DFT results

trigonal AsP (space group No. 164), under an applied pressure of 2 GPa
functional: rVV10
density of states within about 0.2 eV of the Fermi level: 0.165 states/eV per atom
mean Fermi velocity: 7.082 10⁵ m/s

tetragonal CaGaN (space group No. 129)
functional: MS-B86bl
density of states within about 0.2 eV of the Fermi level: 0.146 states/eV per atom

orthorhombic Ti₂NiPt (space group No. 25), under an applied pressure of 2 GPa
functional: r²SCAN
density of states within about 0.2 eV of the Fermi level: 0.977 states/eV per atom
mean Fermi velocity: 2.895 10⁵ m/s

tetragonal CaAgBi₂ (space group No. 129)
functional: PBEsol
density of states within about 0.2 eV of the Fermi level: 0.483 states/eV per atom
shear modulus (Hill average): 19.63 GPa
Young's modulus (Hill average): 52.18 GPa
elastic constant C11: 80.12 GPa
elastic constant C12: 45.74 GPa
elastic constant C13: 35.16 GPa

CoNi3 (space group R-3m), +2.4% biaxial strain in the (0001) plane
functional: HISS
remark: doubtful: it relaxed to a cell whose proportions differ from the given one's by over 8%
density of states within about 0.2 eV of the Fermi level: 0.277 states/eV per atom
spin polarisation near the Fermi level: -24.16 %
largest spin moment on one atom: 2.002 μB
energy relative to the unstrained cell: 8.942 meV/atom
mean in-plane stress, positive in tension: 4.571 GPa
measured: unstrained CoNi3 (alloy, Fm-3m): ordered moment = 1.9 μB (for Co, neutron diffuse scattering)

Ba2IrRhSb2F2 (space group P-4m2)
functional: WC
density of states within about 0.2 eV of the Fermi level: 0.554 states/eV per atom

tetragonal Ti₃Fe₂Pd (space group No. 123), (001) in-plane biaxial strain of +3%
functional: PBEsol
density of states within about 0.2 eV of the Fermi level: 0.895 states/eV per atom
energy relative to the unstrained cell: 16.71 meV/atom
mean in-plane stress, positive in tension: 5.855 GPa

WMoCrC3 (space group P-6)
functional: vdW-DF3-opt2
density of states within about 0.2 eV of the Fermi level: 0.238 states/eV per atom

tetragonal Co₆ZnGe (space group No. 123), ferromagnetic order
functional: HSE06
density of states within about 0.2 eV of the Fermi level: 0.404 states/eV per atom
spin polarisation near the Fermi level: -43.31 %
largest spin moment on one atom: 2.224 μB

monoclinic ordered V₂In₀.₅Ga₀.₅ (space group No. 12)
functional: PBEsol
density of states within about 0.2 eV of the Fermi level: 0.810 states/eV per atom
shear modulus (Hill average): 90.81 GPa
Young's modulus (Hill average): 228.6 GPa
Poisson's ratio (Hill average): 0.259
longitudinal speed of sound in a polycrystal: 6.139 km/s
transverse speed of sound in a polycrystal: 3.503 km/s

L12 CoPt₃, +1% axial strain in the [001] direction
functional: LDA (VWN)
density of states within about 0.2 eV of the Fermi level: 1.393 states/eV per atom
mean Fermi velocity: 3.350 10⁵ m/s
spin polarisation near the Fermi level: -39.75 %
largest spin moment on one atom: 1.873 μB
measured: unstrained CoPt3 (L1_2 ordered, Pm-3m): ordered moment = 1.64 μB (for Co, bulk, chemically ordered, polarized neutron scattering)

Nb2VAu2 (space group I4/mmm)
functional: LDA
density of states within about 0.2 eV of the Fermi level: 0.766 states/eV per atom

Mn2CoMg (space group F-43m)
functional: r²SCAN
remark: not the ground state
density of states within about 0.2 eV of the Fermi level: 1.099 states/eV per atom
mean Fermi velocity: 2.403 10⁵ m/s
spin polarisation near the Fermi level: -66.88 %
largest spin moment on one atom: 3.759 μB

trigonal NiAuSnBi(112̄0) slab (space group No. 156), 8.4 Å thick film
functional: HISS
density of states within about 0.2 eV of the Fermi level: 0.445 states/eV per atom

trigonal CaMn₂P₂ (space group No. 164), +1.5% axial strain in the [0001] direction
functional: PBEsol
density of states within about 0.2 eV of the Fermi level: 0.657 states/eV per atom
spin polarisation near the Fermi level: 15.99 %
largest spin moment on one atom: 1.679 μB
energy relative to the unstrained cell: 1.754 meV/atom
uniaxial stress, positive in tension: 2.382 GPa
measured: CaMn2P2 (P-3m1): ordered moment = 4.2 μB (for Mn, give or take 0.5, at a low temperature, by neutron diffraction, on a single crystal)

rhombohedral Ti₃NiS₆ (space group No. 148), (0001) in-plane biaxial strain of +1.6%
functional: AM05
density of states within about 0.2 eV of the Fermi level: 0.359 states/eV per atom
energy relative to the unstrained cell: 4.703 meV/atom
mean in-plane stress, positive in tension: 2.697 GPa

trigonal Hf₂TiMo₃C₂ (space group No. 156), constrained to the Hf₂TiCr₃C₂ lattice
functional: PBEsol
density of states within about 0.2 eV of the Fermi level: 0.884 states/eV per atom

rock-salt HfN (space group Fm-3m), +1.6% uniaxial strain along [111]
functional: vdW-DF3-opt1
density of states within about 0.2 eV of the Fermi level: 0.304 states/eV per atom
mean Fermi velocity: 10.75 10⁵ m/s
energy relative to the unstrained cell: 2.415 meV/atom
uniaxial stress, positive in tension: 4.736 GPa

orthorhombic AgCuAuSn (space group No. 47)
functional: HSE06
density of states within about 0.2 eV of the Fermi level: 0.258 states/eV per atom

orthorhombic AgInSb (space group No. 46)
functional: rMGGAC
density of states within about 0.2 eV of the Fermi level: 0.413 states/eV per atom

Ti₂AlC MAX phase (space group No. 194), -3% axial strain in the [11̄00] direction
functional: MS-PBEl
density of states within about 0.2 eV of the Fermi level: 0.360 states/eV per atom
energy relative to the unstrained cell: 12.19 meV/atom
uniaxial stress, positive in tension: -9.310 GPa

TiPdGe (space group P-62m), +2% uniaxial strain along [1-100], other dimensions held
functional: LDA
density of states within about 0.2 eV of the Fermi level: 0.543 states/eV per atom

trigonal SnPt₂S₂Se₄ (space group No. 156), -0.75% axial strain in the [0001] direction
functional: rev-vdW-DF2
density of states within about 0.2 eV of the Fermi level: 0.143 states/eV per atom
energy relative to the unstrained cell: 0.169 meV/atom
uniaxial stress, positive in tension: -0.187 GPa

rhombohedral Zr₂C (space group No. 166)
functional: HSE06
density of states within about 0.2 eV of the Fermi level: 0.461 states/eV per atom
mean Fermi velocity: 4.554 10⁵ m/s